Computed values

- Co7In [Fm-3m], on the lattice of Rh7In: PBEsol lowest Γ-point phonon frequency excluding acoustic modes (imaginary reported as negative) -114.7 1/cm
- LaV3O9 [P2_1/m, #11]: r2SCAN shear modulus 21 GPa, modulus of elasticity in tension 59 GPa
- YPaO4 [I4_1/amd, #141]: HSE06 theoretical direct gap E_g^dir 4.80 eV, mass density 8.37 g/cm3, E_hull (compound itself excluded from the hull) -150 meV atom⁻¹
- Ca6Bi3P [C2/m, #12]: HSE06 theoretical band gap 1.23 eV
- HfZnAl2 [I4/mmm, #139]: BEEF-vdW cell volume per atom 17.5 Å³/atom
- In3VO7 [Cmcm]: r²SCAN with spin–orbit coupling intrinsic thermopower at 900 K -397 μV/K
- pyrite FeS2(111) [Pa-3, #205], outermost layer 3 S, subsurface S: r2SCAN tensile surface stress τ averaged over in-plane directions 3.3 N/m
- K2Tl2CdCl6 [C2/m, #12]: r²SCAN with spin–orbit coupling r2SCAN+SOC band gap 3.77 eV
- AgAlO2 [Pna2_1, #33], hole carriers: HSE06 with spin–orbit coupling Seebeck coefficient at 900 K and a carrier concentration of 1e+18 cm⁻³ 848 μV/K, Seebeck coefficient at 900 K and a carrier concentration of 1e+19 cm⁻³ 649 μV/K, Seebeck coefficient at 900 K and a carrier concentration of 1e+20 cm⁻³ 451 μV/K, Seebeck coefficient at 900 K and a carrier concentration of 1e+21 cm⁻³ 257 μV/K
- C15 YbCo2: PBEsol λ_ep (minority spin) 0.75, minority-spin transport electron-phonon coupling constant 0.72
- AuScS2 [R3m, #160]: r2SCAN bandgap pressure coefficient α_P -38.4 meV/GPa, theoretical band gap volume deformation potential 2.98 eV, bulk modulus 77.5 GPa
- Ag4Au4Bi [I4/mmm, #139]: r2SCAN g(E_F) 0.31 per eV per atom
- ordered Ba0.5Sr0.5O2 [C2/m, #12]: r2SCAN ΔE_hull 37 meV atom⁻¹, E_coh 4.59 eV per atom, mass density 5.13 g/cm3
- CsYIn2Br3Cl3 [P1, #1]: PBEsol heat of formation -1.59 eV per atom
- Rb2CrNp2S6 [C2/m]: r²SCAN+rVV10 net magnetic moment μ 0.91 μB/atom
- C15H12ClN5O [P2_1, #4]: r²SCAN+rVV10 C 2p orbital occupancy per atom 2.8, VBM-referenced center of mass of the occupied C 2p partial DOS -4.85 eV, H 1s orbital occupancy per atom 0.7, VBM-referenced center of mass of the occupied H 1s partial DOS -5.87 eV, O 2p orbital occupancy per atom 4.7, VBM-referenced center of mass of the occupied O 2p partial DOS -3.44 eV
- Y2CdGe2 [P4/mbm]: r2SCAN g(E_F) 0.29 per eV per atom
- TiPt6Ga [P4/mmm, #123], neutral Ga_Pt defect (next to 2 Ga, 8 Pt and 2 Ti), vs. pure elements, 32 atoms/cell: r²SCAN+SOC (remark: doubtful: it includes the strain energy of another functional's geometry) E_f -0.34 eV
- RbVO(SO4)2 [P212121]: r2SCAN electron density-of-states effective mass 11 m₀, effective density of states at the conduction band edge at 300 K 9e+20 cm^-3, energy separation to the next conduction band 0.00 eV, effective mass of holes 18 m₀, effective hole mass for density of states calculations 10 m₀, effective density of states in the valence band at 300 K 8.4e+20 cm^-3
- C14H12Co3N2O12 [P-1, #2]: r²SCAN+rVV10 ΔE_hull 161 meV atom⁻¹, E_coh 5.17 eV per atom, mass density 2.44 g/cm3
- Ca2PbSnO6 [P2_1/c, #14]: PBEsol bulk modulus 138 GPa
- NO2 [P-1, #2], at p = 2 GPa: LDA (remark: without LO-TO splitting) highest phonon wavenumber at q = 0 (without LO–TO splitting) 1779 1/cm [experiment: NO2 (Im-3) at ambient pressure: highest zone-centre phonon 1724 cm⁻¹ (Raman)]
- ordered CaMg0.5Zn1.5 [R-3m, #166], neutral Ca_Mg defect, vs. pure elements, 24 atoms/cell: HSE06 (remark: doubtful: it includes the strain energy of another functional's geometry) E_f 1.09 eV
- BaSi(PO4)2 [C2/m], Ba vacancy: r²SCAN with HSE06 band edges (2-/-) defect level above the top of the valence band 1.88 eV, (2-/-) defect level below the bottom of the conduction band 5.52 eV